Formula; Space group; System; expt.; Method; Remark; Result
Sc₃TaO₇; No. 20; -; -; r2SCAN shifted to the HSE06 gap; -; "static refractive index n(0) 2.08; optical permittivity ε_opt 4.33; index of refraction n for 589 nm light 2.13; long-wavelength Δn 0.081; birefringence at 589 nm 0.089; Abbe number V_d 34"
NiB; No. 62; -; -; r2SCAN; -; "ω_max 792 cm⁻¹; mean vibrational frequency 381 cm⁻¹; Debye temperature θ_D from the average phonon frequency 732 K; maximum phonon gap 131 cm⁻¹; zero-point energy (ZPE) 70.9 meV atom⁻¹; specific isochoric heat capacity c_v at T = 298 K 0.533 J/(g K)"
Cu₂CdSiTeSe₃; No. 8; -; -; r2SCAN; -; electron effective mass m* 0.12 m_0
HfNi₂ZnAl₄; No. 139; -; -; r2SCAN; -; "C_abs/V of a small sphere in water (400–700 nm) 13 μm²/μm³; C_abs/V of a small sphere in water (700–1350 nm) 6.7 μm²/μm³"
AuCu3-type UTl₃; -; -; -; r2SCAN; -; NN U–Tl separation 3.36 Å
Ti₂TaRu₆Al₃; No. 164; (10-10)-oriented surface, 7.4 Å thick layer; -; r2SCAN; -; work function φ 4.12 eV
BaSnO₃/BiLuO₃ heterostructure, pseudomorphic on LaYO₃(001); -; -; -; a dielectric-dependent hybrid + spin-orbit coupling; this method failed a lab check: barrier for electrons; conduction band offset of BiLuO₃ with respect to BaSnO₃ 1.93 eV
TiCoSb; P4/nmm; -; TiCoSb (half-Heusler, F-43m): highest zone-centre phonon 264 cm⁻¹ (300 K, Raman spectroscopy); SevenNet-l3i5 (machine-learned potential); without LO-TO splitting; ω_max(Γ) 225 cm⁻¹
Ba₂YCu₂InO₇; No. 123; -; -; HSE06; -; computed bandgap 2.67 eV
SrNiPdBi₂; No. 11; -; -; r2SCAN; -; "V_zz at the Sr nucleus 1.12 ×10²¹ V/m²; quadrupole asymmetry parameter for strontium 0.89; magnitude of the Sr quadrupole coupling constant 8.23 MHz; maximum strontium nuclear quadrupole resonance (NQR) frequency 1.28 MHz; V_zz at the Ni nucleus -0.73 ×10²¹ V/m²; quadrupole asymmetry parameter for nickel 0.14"
Pd(110) [Fm-3m] deposited on BAs(110) [F-43m]; -; -; -; r2SCAN+rVV10 with HSE06 band edges; this method failed a lab check: a barrier's change between two metals on one substrate; "n-type SBH 1.45 eV; p-type SBH 0.31 eV"
Ti2FeIr2PdZnGa; I212121; -2.4% uniaxial strain along [100]; -; HSE06; -; computed bandgap 0.00 eV